| compound | symmetry | case | theory | remark | result |
|---|---|---|---|---|---|
| CsAuF2 | I4/mcm | - | hybrid DFT (HSE06) | - | calculated lowest direct bandgap 4.70 eV |
| Na2AuBi | Cmcm | - | r²SCAN+rVV10 | - | formation energy -0.4 eV per atom |
| AuSnSb | R3m | - | DFT (r2SCAN) | - | total magnetic moment per atom 0.0 μ_B/atom |
| Cs2BaCl4 | Pnma | - | r²SCAN+rVV10 | - | total magnetic moment per atom 0.0 μ_B/atom |
| SrPdSi | P2_13 | - | DFT (PBEsol) | - | logarithmically averaged phonon energy ħω_log 14.8 meV; λ × mean-squared phonon energy 82 meV² |
| NiCoPt2O6 | R3 | - | r²SCAN+U | - | formation energy -0.9 eV per atom |
| YMnFe4S4 | P2/m | double counting: fixed, kelvin: 600 | PBEsol+DMFT at 600 K with a fixed double counting | - | percentage of magnetic-ion-derived states at the poorer edge of the DMFT gap Eg, reported as 0 if Eg is zero or set by a wide band 0.0 % |
| ScAgGe | P-62m | - | DFT (r2SCAN) | - | Q_LSP (−ε′/ε″) at 633 nm 0.00; reflectivity at 633 nm 49 %; visible light transmission (VLT) at 10 nm film thickness 21 %; absolute reflectance anisotropy between polarizations at 633 nm 5 points; average interband ε2 from 800 to 2500 nm 23.2; average 700–1350 nm optical absorption per particle volume for a small spherical nanoparticle in water 4.1 μm² per μm³ |
| LaPd6In8Pb2 | I4/mmm | - | DFT (r2SCAN) | - | ρ 9.65 g/cm³; decomposition energy (negative if stable) 119 meV atom⁻¹; cohesive energy (E_coh) 3.60 eV per atom; D(EF) 0.36 per eV per atom |
| K3TlF4 | Fmm2 | - | DFT (r2SCAN) | - | mh* along the heaviest direction 18.72 m₀; energy separation between the highest and second-highest valence bands at the VBM k-point 2.41 eV; minimum interband spacing to the next-higher band over near-edge electron states 0.52 eV; minimum VB1–VB2 splitting over states near the VBM 2.31 eV; larger of the average electron and hole effective masses 0.95 m₀; heavier-to-lighter carrier mean effective mass ratio 1.11 |
| strontiofluorite (strontium difluoride) | - | - | DFT (LDA) | - | calculated minimum vertical band gap 6.977 eV |
| Pb3ZnP5O9N5 | P1 | - | a hybrid's calculation of manganese's light (HSE06 ΔSCF on r²SCAN+U's structure, scaled to measurement) | - | Mn²⁺ emission energy 2.04 eV |
| RbTlO2 | R-3m | - | PBE0@PBE | - | calculated minimum vertical band gap 2.870 eV |
| SiB3N3H4 | P2_1/c | - | hybrid DFT (HSE06) | - | calculated band gap 5.6 eV |
| CsTl(NO3)2 | P-6m2 | - | DFT (r2SCAN) | - | high-frequency dielectric constant ε∞ 2.51; frequency of the lowest Γ-point optical mode -54 cm⁻¹; wavenumber of the highest vibrational mode at the Brillouin zone center with TO–LO splitting 1447 cm⁻¹ |
| YGaN2 | I-42d | - | DFT (PBEsol) | - | cell length a 5.457 Å; unit-cell parameter c 6.983 Å; ρ 5.962 g/cm³; ⟨dNN⟩ 2.044 Å |
| BiAuTe2 | R-3m | - | r²SCAN+rVV10 | - | ρ 9.77 g/cm³; decomposition energy (negative if stable) 97 meV atom⁻¹; cohesive energy (E_coh) 2.93 eV per atom; D(EF) 0.36 per eV per atom |
| WMoO6 | P2_1 | uniaxial [100] strain of +0.75% | HSE06@PBE | doubtful: the cells may differ in a second way, such as a distortion that only some of them made, so their differences needn't come from the stated change | calculated minimum vertical band gap 3.045 eV |
| CuAl2-type Ta2Ni | - | - | DFT (r2SCAN) | - | ρ 15.06 g/cm³; decomposition energy (negative if stable) -60 meV atom⁻¹; cohesive energy (E_coh) 7.11 eV per atom; D(EF) 0.85 per eV per atom |
| WReO4 | P2_1 | - | DFT (r2SCAN) | - | cell volume per atom 11 Å^3/atom |
| SrAuZn | Pnma | - | r²SCAN+rVV10 | - | formation energy -0.6 eV per atom |
| CaPd2H2 | Immm | - | DFT (r2SCAN) | - | ρ 6.67 g/cm³; cohesive energy (E_coh) 3.44 eV per atom; D(EF) 0.249 per eV per atom |
| RaSrSi | Pnma | - | LAK | - | total magnetic moment per atom 0.0 μ_B/atom |
| LaAl2Si2 | P-3m1 | - | DFT (PBE) | - | ρ 3.78 g/cm³; decomposition energy (negative if stable) -1 meV atom⁻¹; cohesive energy (E_coh) 4.46 eV per atom; D(EF) 0.39 per eV per atom |